- cubic IrAlSi [F-43m, #216]: DFT (r2SCAN) calculated density 8.65 g/cc, cohesive energy Ec 5.80 eV per atom, DOS at EF 0.51 per eV per atom
- rhombohedral Li8Ba2Cd9 [R-3m, #166], ISPIN = 1: DFT (r2SCAN) calculated density 5.02 g/cc, cohesive energy Ec 1.63 eV per atom, DOS at EF 0.489 per eV per atom
- triclinic RbTlSn2Po6 [P1, #1]: DFT (r2SCAN) calculated density 6.83 g/cc, cohesive energy Ec 2.50 eV per atom
- orthorhombic KCaH3 [Pnma, #62]: DFT-PBE calculated density 1.54 g/cc, energy relative to competing phases 37 meV atom⁻¹, cohesive energy Ec 2.30 eV per atom
- tetragonal Cd7S5Se2 [I-4m2, #119]: DFT-PBEsol cell length a 4.180 Å, unit cell dimension c 41.29 Å, calculated density 5.088 g/cc, average nearest-neighbour interatomic distance 2.546 Å
- trigonal CrAsO3 (chromium(III) arsenite) [P-31c, #163]: r2SCAN+rVV10 largest atomic magnetic moment 2.32 μB, μ_0M_s 0.00 T, ferromagnetic stabilization energy relative to the lowest competing magnetic order -144 meV per magnetic atom
- antifluorite lithium telluride: MS2 hole effective mass (harmonic mean over directions) 0.497 m0
- B1 zirconium nitride, biaxial ε∥ = -1.5%, (001) plane: DFT-PBEsol wavenumber of the lowest-lying optical phonon at the Brillouin zone centre (negative if imaginary) 486.3 cm⁻¹, phonon contribution to the basal-plane electrical resistivity at room temperature 9.552 μΩ-cm, phonon-limited electrical resistivity ρc at room temperature 11.89 μΩ-cm, electron-phonon coupling strength λ 0.664, mean free path le of conduction electrons at room temperature 6.596 nm; vs experimental value: unstrained ZrN (Fm-3m): electron–phonon coupling constant = 0.67; unstrained ZrN (cubic, Fm-3m): resistivity = 21.1 μΩ cm; unstrained ZrN (fcc, Fm-3m): resistivity = 21 μΩ cm
- trigonal HfSiC2 [P3m1, #156], +3% [1-100] uniaxial strain, lateral dimensions fixed: HSE06@PBE calculated minimum vertical band gap 2.319 eV
- trigonal ZrGeC2 [P3m1, #156]: hybrid DFT (HSE06) calculated bandgap energy 2.00 eV
- Na5Cl4Br [R-3m]: PBEsol0 calculated bandgap energy 6.14 eV
- tetragonal Ho5O5Br3Cl2 [P4/n, #85]: r2SCAN+rVV10 calculated density 6.55 g/cc, energy relative to competing phases 30 meV atom⁻¹
- orthorhombic Nb3Re2RuGe3 [Ima2, #46]: DFT (r2SCAN) calculated density 11.41 g/cc, cohesive energy Ec 6.18 eV per atom, DOS at EF 0.61 per eV per atom
- orthorhombic iodine [Cmce, #64]: r2SCAN+D3 mean atomic volume 41.6 A^3/atom; vs experimental value: volume = 42.63 Å³/atom (diffraction)
- triclinic ScGaGeSiO7 [P1, #1], substitutional Sn on the Ge site (Sn(Ge)), sublattice concentration 1/4: DFT (r2SCAN) energy of substitution 0.53 eV
- tetragonal VCoOsZn [P4/nmm, #129]: DFT (r2SCAN) mean atomic volume 12.6 A^3/atom